Computed values

crystal & symmetry & case & experiment & theory & remark & result \\
\hline
sulvanite-type Cu₃VSe₄ & - & native vanadium interstitial, Δμ at the growth limit of lowest defect ΔHf & - & r2SCAN with HSE06 band edges & further charges may be stable & formation energy with Fermi level in mid gap 2.25 eV \\
orthorhombic ScAlO₃(100) deposited on SiO₂(100) [P4₁2₁2] & - & - & - & r2SCAN+rVV10 & - & shortest distance across 1.61 Å \\
4H-ZnS & P6₃mc & shear strain of +3.6% between the [0001] and [1-100] directions & unstrained ZnS (F-43m): electron mass = 0.2 m_e (infrared cyclotron resonance in pulsed fields) & PBEsol & - & mean electron effective mass 0.17 electron masses \\
EuNi₂Si₂N & I4/mmm & - & - & r²SCAN & - & resistivity times mean free path along worst axis 33.1 ×10⁻¹⁶ Ω m² \\
HoTaO4 & C2/c & interstitial Ta & - & r2SCAN with HSE06 band edges & - & unpaired electrons (charge +5) 0.00; unpaired electrons (charge +3) 0.00; unpaired electrons (charge +2) 1; unpaired electrons (charge +1) 0.00; unpaired electrons (charge 0) 1; unpaired electrons (charge -1) 0.00 \\
YAgGa6 & P4/mmm & - & - & r²SCAN & - & mean Bader charge (Y) 1.68 e; mean Bader charge (Ag) -0.56 e; mean Bader charge (Ga) -0.19 e \\
CrRh2 & Cmcm & - & - & r²SCAN & - & formation energy -0.1 eV per atom \\
AgGaSnS4 & I-4 & - & - & r2SCAN+rVV10 & - & mean phonon frequency (Ag) 73 cm-1; mean phonon frequency (Ga) 177 cm-1; mean phonon frequency (Sn) 145 cm-1; mean phonon frequency (S) 252 cm-1 \\
ZrTa₂B₄ & Immm & - & - & r²SCAN & - & calculated band gap 0.0 eV \\
MgFeGe2O6 & C2/c & - & - & r2SCAN+U & - & net magnetic moment 0.0 μB per atom \\
Y₃Mg₃Rh₂Ir & P-62m & - & - & r²SCAN & - & field gradient Vzz (Y) -1.04 ×10²¹ V/m²; field gradient's asymmetry (Y) 0.32; field gradient Vzz (Mg) 0.79 ×10²¹ V/m²; field gradient's asymmetry (Mg) 0.80; quadrupole coupling size (Mg) 3.81 MHz; highest NQR line (Mg) 1.04 MHz \\
CaGa₆ & P4/mmm & - & - & HSE06 & - & formation energy -0.3 eV per atom \\
hexagonal Li3Sb & P63/mmc & at 300 K & - & r²SCAN & - & frequency below which heat is carried in 100 nm grains (50%) 62 cm-1; frequency below which heat is carried in 100 nm grains (90%) 100 cm-1 \\
Rb₇Th₂P₆Se₂₁ & P-1 & - & - & r2SCAN+rVV10 & - & mean Bader charge (Rb) 0.83 e; mean Bader charge (Th) 2.24 e; mean Bader charge (P) 0.49 e; mean Bader charge (Se) -0.63 e \\
Y₆AsSe₅ & C2/m & - & - & r²SCAN & - & interband ε2 (0.5 eV) 76; interband ε2 (0.75 eV) 15; interband ε2 (1 eV) 5.6; interband ε2 (1.25 eV) 3.1; interband ε2 (1.5 eV) 2.2; interband ε2 (2 eV) 1.6 \\
Sr₂RhRuO₆ & R-3 & - & - & r²SCAN & - & rms displacement at 298 K (Sr, c) 0.085 Å; rms displacement at 298 K (Sr, perpendicular to c) 0.079 Å; rms displacement at 298 K (Rh, c) 0.052 Å; rms displacement at 298 K (Rh, perpendicular to c) 0.051 Å; rms displacement at 298 K (Ru, c) 0.052 Å; rms displacement at 298 K (Ru, perpendicular to c) 0.050 Å \\
C₉H₉CuNO₂S & P-1 & - & - & r2SCAN+rVV10 shifted to the HSE06 gap & - & refractive index at 589 nm (at 56° from a) 1.64; refractive index at 589 nm (at 28° from c) 2.11; refractive index at 589 nm (at 37° from a) 2.57 \\
Co₂NbSi₂ & I4/mmm & ε_biax = +0.8% in the (100) plane & - & SevenNet-l3i5 (machine-learned potential) & - & energy relative to the unstrained cell 0.928 meV/atom; mean in-plane stress, positive in tension 1.446 GPa \\
Sc₂Fe₁₂P₇ & Pm & - & - & r²SCAN & - & states at the Fermi level 0.47 per eV per atom \\
D022 NbAl3 & I4/mmm & - & NbAl3 (DO22, I4/mmm): density = 4.5 g/cm³ (approximate) & r²SCAN & - & shear modulus 115 GPa; Young's modulus 269 GPa; Poisson ratio 0.17; density 4.58 g/cm³; hydrostatic bulk modulus 136 GPa; universal anisotropy index 0.19 \\
KLiSe & P4/nmm & - & - & PBEsol & - & mean electron effective mass 0.27 electron masses \\
Fe2PtPd & P4/mmm & - & - & EAM (force field) & - & lowest optical phonon at the zone centre (negative if imaginary) 113.8 cm⁻¹ \\
Cd₂AuZn₃ & R-3m & - & - & MACE-MPA-0 (machine-learned potential) & - & lowest optical phonon at the zone centre (negative if imaginary) 31.42 cm⁻¹ \\
Cs₃HgMn₂Br₉ & R3m & - & - & r2SCAN+U+rVV10 shifted to the HSE06 gap & - & calculated onset above band gap 0.10 eV; onset of direct absorption at 10 per μm 3.39 eV; direct absorption at 589 nm 0.00 per μm; efficiency of an ideal solar cell 0.5 μm thick by direct absorption 11.3 % \\